Simulation summary

compound & space group & system & functional & remark & result & measured \\
\hline
InGaN$_2$ & R3m, no. 160 & - & PET-OMat-S (machine-learned potential) & - & average volume per atom 14 A^3/atom & - \\
RuIrAgTi & P3m1, no. 156 & - & DFT (r2SCAN) & without LO-TO splitting & highest phonon wavenumber at q = 0 (without LO–TO splitting) 219 cm⁻¹ & - \\
BaCN2 & Pnnm & - & DFT (r2SCAN) & - & minimum direct band gap in r2SCAN (starting point of the model) 4.45 eV & - \\
thallium nitrite (TlNO$_2$) & Cmc2$_1$, no. 36 & - & DFT (r2SCAN) & - & net spin moment 0.0 μB/atom & - \\
tetragonal Mn3Ge & I4/mmm & - & DFT-PBE & - & crystal density 7.96 g/cm^3; energy relative to competing phases -46 meV per atom; cohesive energy 3.98 eV per atom; DOS at the Fermi level 0.57 per eV per atom & - \\
Cs$_2$FCl & R$\bar{3}$m, no. 166 & - & revPBE+D3(BJ) & - & m$_e$* 0.44 m_0 & - \\
B2 RhBe & - & - & anisotropic Eliashberg theory in PBEsol & - & critical temperature within the anisotropic Migdal–Eliashberg formalism 0.6 K & - \\
Ca3AsN & Imma & - & hybrid DFT (HSE06) & - & calculated lowest direct bandgap 1.64 eV & - \\
In$_3$Se$_2$S & Cm, no. 8 & sheet, 1 layer thick & PBE+D3(BJ) & - & cleaving energy 0.3 J/m² & - \\
half-Heusler TiPtGe & F$\bar{4}$3m, no. 216 & - & rSCAN & - & m$_e$* 0.57 m_0 & - \\
W$_2$MoC$_3$ & P$\bar{6}$m2, no. 187 & - & DFT (r2SCAN) & - & a-axis lattice constant 2.916 Å; lattice constant c 8.504 Å & - \\
Cs$_2$TlAlH$_6$ & C2/m, no. 12 & treated as non-magnetic & DFT (r2SCAN) & - & crystal density 3.69 g/cm^3; cohesive energy 2.32 eV per atom & - \\
RbFeTi$_2$O$_6$ & Cmcm, no. 63 & - & DFT (r2SCAN) & - & average volume per atom 14 A^3/atom & - \\
LuPaO$_4$ & R$\bar{3}$m, no. 166 & - & hybrid DFT (HSE06) & - & calculated band gap 4.8 eV & - \\
K2CuMnCl6 & Pbam & - & r²SCAN+rVV10 & - & shear elastic modulus 17 GPa; tensile modulus 44 GPa & - \\
t-zirconia & - & under 7.5 GPa pressure & PET-MAD-S 1.6 (machine-learned potential) & - & average volume per atom 11 A^3/atom & ZrO2 (P42/nmc) at ambient pressure: volume 11.16 Å³/atom (diffraction) \\
ScZn$_3$P$_3$ & R3m, no. 160 & - & DFT (r2SCAN) & - & crystal density 4.36 g/cm^3; energy relative to competing phases 15 meV per atom; cohesive energy 3.32 eV per atom & - \\
cubic AlN, doped with 10^16 cm⁻³ Mg, grown at 1100 °C with anion share 0.8 and 10^−1 bar of hydrogen, annealed at 800 °C & - & - & r²SCAN & hydrogen from H2 or its compound with the anion, whichever gives it the lower chemical potential & E$_F$ at room temperature 0.302 eV; thermodynamic supersaturation -0.949 eV & - \\
InB$_3$N$_4$ & P$\bar{4}$3m, no. 215 & - & DFT (r2SCAN) & - & direction-averaged hole mass m$_h$ (harmonic mean) 0.938 m_0 & - \\
SnHgTl2Te4 & I-42m, no. 121 & - & DFT (r2SCAN) & - & formation enthalpy -0.3 eV per atom & - \\
GdAg3 & Pm-3m & - & DFT (r2SCAN) & - & crystal density 9.38 g/cm^3; energy relative to competing phases 184 meV per atom; cohesive energy 3.17 eV per atom; DOS at the Fermi level 0.57 per eV per atom & - \\
GaAl$_2$Sb$_3$ & P3m1, no. 156 & - & HSE06@PBE & - & calculated min. direct gap 1.133 eV & - \\
beta-cristobalite silica & I$\bar{4}$2d, no. 122 & under uniaxial strain of +1% in the [001] direction & PBE0@PBE & - & calculated band gap 8.4 eV & unstrained SiO2 (α-quartz, P3121): band gap 8.9 eV \\
rubidium tin bromide (RbSnBr$_3$) & R3c, no. 161 & - & r²SCAN+rVV10 with independent particles and HSE06's gap, where absorption reaches 1 per μm & - & E(α = 1 μm⁻¹) 2.73 eV & - \\